Computed values

At the r2SCAN meta-GGA level, orthorhombic Ge1 Pt2 (Pnma, orthorhombic) shows a Re(ε) at 633 nm of 4.1 and an imaginary part of the dielectric function at 633 nm of 26.
At the r2SCAN meta-GGA level, tetragonal Al1 O4 P1 (I-4, tetragonal) shows a hull distance of 7 meV/atom, an E_coh of 5.91 eV atom⁻¹ and a theoretical density of 2.19 g/cm3. In experiments on Al1 O4 P1 (berlinite, P3121), the density is 2.62 g/cm³ (calculated from X-ray cell).
At the r2SCAN shifted to the HSE06 gap level, monoclinic Cl2 Cs2 H6 O6 Te1 (P21/c, monoclinic) shows a refractive index n (λ → ∞) of 1.63, a high-frequency relative permittivity of 2.65, a refractive index at 589 nm of 1.65, a double refraction at long wavelengths of 0.011, a Δn(589 nm) of 0.011 and an Abbe number of 51.
According to r2SCAN+rVV10, tetragonal ordered BeTe0.5Se0.5 (P-4m2, tetragonal) has a volume of 20 Å3/atom.
At the r2SCAN+rVV10 with HSE06 band edges level, Fm-3m CaO(100) on I4/mmm CaO2(001) shows a VBO (CaO − CaO2) of 0.591 eV and a CBO (CaO − CaO2) of 0.793 eV.
At the r2SCAN meta-GGA level, monoclinic C7 Y4 (P21/c, monoclinic) shows a root mean square displacement (RMSD) of Y along the crystallographic a axis at 298 K of 0.071 angstrom, an rms displacement of Y along the b axis at 298 K of 0.069 angstrom, an Y c-axis RMS displacement at 298 K of 0.071 angstrom, a root mean square displacement (RMSD) of C along the crystallographic a axis at 298 K of 0.082 angstrom, an rms displacement of C along the b axis at 298 K of 0.084 angstrom and a C c-axis RMS displacement at 298 K of 0.073 angstrom.
At the HSE06 hybrid DFT level, orthorhombic Ba2 F8 Hg1 (Immm, orthorhombic) shows a theoretical band-gap energy of 0.2 eV.
At the r2SCAN meta-GGA level, hexagonal Hf2 Ir1 Ti3 (P63/mmc, hexagonal) shows an average volume of hafnium atoms by Bader partitioning of 18.7 Å3, an average volume of titanium atoms by Bader partitioning of 14.1 Å3 and an average volume of iridium atoms by Bader partitioning of 28.5 Å3.
According to r2SCAN+rVV10, monoclinic Ho1 Se4 U1 (C2/m, monoclinic) (remark: 4f levels left out) has a hull distance of 62 meV/atom, a theoretical density of 6.72 g/cm3 and a net moment of the non-4f electrons of 0.00 μB per formula unit.
According to r2SCAN+rVV10 shifted to the HSE06 gap, Sn2O3 (C2/m) has a n(589 nm) at 7° from c of 2.11, a principal refractive index at 589 nm (axis close to the bc-plane normal) of 2.54 and a n_b(589 nm) of 2.93.
According to r2SCAN+U, monoclinic Br8 Ca2 Pu1 Tl1 (P2/m, monoclinic) has an enthalpy of formation of -1.9 eV atom⁻¹.
According to HISS+SOC, hexagonal F1 La1 Se1 (P63/mmc, hexagonal) has a theoretical band-gap energy of 2.8 eV. In experiments on F1 La1 Se1 (P63/mmc), the band gap is 2.81 eV (powder, diffuse reflectance).
According to r2SCAN meta-GGA, orthorhombic As3 Co2 Mn3 Rh1 (Amm2, orthorhombic) has an elastic tensor component C11 of 197 GPa, an elastic tensor component C12 of 70.7 GPa, an elastic tensor component C13 of 74.1 GPa, an elastic tensor component C22 of 187 GPa, an elastic tensor component C23 of 81.1 GPa and an elastic tensor component C33 of 214 GPa.
At the r2SCAN meta-GGA level, tetragonal Al1 Au4 Sc5 (P4/mmm, tetragonal) shows an average volume of scandium atoms by Bader partitioning of 11.3 Å3, an average volume of gold atoms by Bader partitioning of 28.0 Å3 and an average volume of aluminum atoms by Bader partitioning of 25.4 Å3.
At the r2SCAN with HSE06 band edges level, the bismuth vacancy (VBi) in rhombohedral BiAlO3 (R3c, rhombohedral) shows a free-to-bound emission linewidth at room temperature (electron capture in charge state -2) of 0.67 eV.
According to r2SCAN meta-GGA, Mn2GaSi (I4/mmm) has an enthalpy of formation of -0.2 eV atom⁻¹.
According to r2SCAN+rVV10, Fm-3m ScN(100) on a P63/mmc InGaO3(10-12) substrate has an ideal work of separation (W_sep) of 1.96 J m⁻², a shortest film–substrate distance of 2.01 angstrom and an interface dipole potential step ΔV of -2.57 eV.
At the r2SCAN meta-GGA level, tetragonal C1 Fe2 Ni1 Sc1 (P4/mmm, tetragonal) shows a Sc-3d N(E_F) per eV per Sc atom of 0.52, a Fe-3d N(E_F) per eV per Fe atom of 0.55, a Ni-3d N(E_F) per eV per Ni atom of 0.59 and a C-2p N(E_F) per eV per C atom of 0.20.
According to r2SCAN+rVV10, Sb3SeS3 (P-1) has a closest Sb–S contact distance of 2.46 angstrom and a closest Sb–Se contact distance of 2.59 angstrom.
At the r2SCAN with HSE06 band edges level, a sulfur substitutional on arsenic (SAs) in monoclinic As2 Co1 (P21/c, monoclinic) (site multiplicity 4, Wyckoff letter e, coordinates 0.16 0.13 0.83) shows an ε(+/0) − E_v of 0.27 eV and an E_c − ε(+/0) of 0.01 eV.
According to r2SCAN meta-GGA, tetragonal Fe1 Ir5 (P4/mmm, tetragonal) has an enthalpy of formation of 0.0 eV atom⁻¹.
At the r2SCAN+U level, cubic Ba4 Mn1 O12 Sn3 (Im-3m, cubic) shows a phonon contribution to the Helmholtz free energy (T = 50 K) of 55 meV/atom, a phonon contribution to the Helmholtz free energy (T = 100 K) of 53 meV/atom, a phonon contribution to the Helmholtz free energy (T = 200 K) of 42 meV/atom, a phonon contribution to the Helmholtz free energy (T = 298 K) of 22 meV/atom, a phonon contribution to the Helmholtz free energy (T = 600 K) of -77 meV/atom and a phonon contribution to the Helmholtz free energy (T = 1000 K) of -264 meV/atom.
According to MACE-MPA-0 (machine-learned potential), Mn6FeGaC2 (Fm-3m) has a K_0 of 130 GPa.
At the r2SCAN+rVV10 level, monoclinic Ag1 Br6 K2 Rb3 (C2/m, monoclinic) shows an effective mass of electrons along the crystallographic b axis of 0.41 m_0 and an electron effective mass perpendicular to that direction of 0.40 m_0.
According to r2SCAN+rVV10, orthorhombic Co1 Cs2 Mn1 S4 (Fddd, orthorhombic) has an occupation n_5p per Cs atom of 6.0, an occupied Cs 5p band center relative to the valence band maximum of -8.56 eV, an occupation n_3d per Co atom of 7.3, an occupied Co 3d band center relative to the valence band maximum of -3.88 eV, an occupation n_3d per Mn atom of 5.4 and an occupied Mn 3d band center relative to the valence band maximum of -3.15 eV.
At the r2SCAN+U level, tetragonal Ca1 Fe1 Mn2 O10 Sr3 (I4mm, tetragonal) shows a K_0 of 153 GPa.
According to r2SCAN+rVV10, monoclinic Br2 I4 Pa1 Tl2 (C2/m, monoclinic) has an effective mass of electrons along the crystallographic b axis of 3.9 m_0, a m_e* at 10° from the ab-plane normal of 5.3 m_0 and an electron effective mass along a direction 10° from [100] of 12 m_0.
According to r2SCAN meta-GGA, AlN (F-43m) (remark: without LO-TO splitting) has a highest phonon wavenumber at q = 0 (without LO–TO splitting) of 667 cm-1. Measurements on AlN (F-43m) find a highest zone-centre phonon of 646 cm⁻¹ (film, infrared spectroscopic ellipsometry).
At the r2SCAN+rVV10 level, monoclinic C22H34Cu2I2O4S4 (C2/m, monoclinic) shows a theoretical band-gap energy of 2.5 eV.
At the r2SCAN+U level, rhombohedral Fe2 Mg1 O6 Pd1 (R3, rhombohedral) (T = 600 K) shows a lattice thermal conductivity κ_L in the a direction of 5.9 W/m-K, a lattice contribution to the b-axis thermal conductivity of 5.9 W/m-K and a lattice thermal conductivity along the c axis of 6.8 W/m-K.
At the DFT (PBEsol) level, orthorhombic O6 Pt3 Tc1 (Cmmm, orthorhombic) ((010)-plane biaxial strain: +3%) shows a volume of 12 Å3/atom.
At the PBEsol+SOC level, tetragonal Mn2 Si1 V1 (P4/mmm, tetragonal) ((001)-plane biaxial strain: -1.5%) shows an electronic density of states near the Fermi level (within about 0.2 eV) of 0.863 states/eV per atom, a largest atomic spin magnetic moment of 0.446 μB and a maximum absolute site-resolved orbital moment m_orb of 0.008 μB.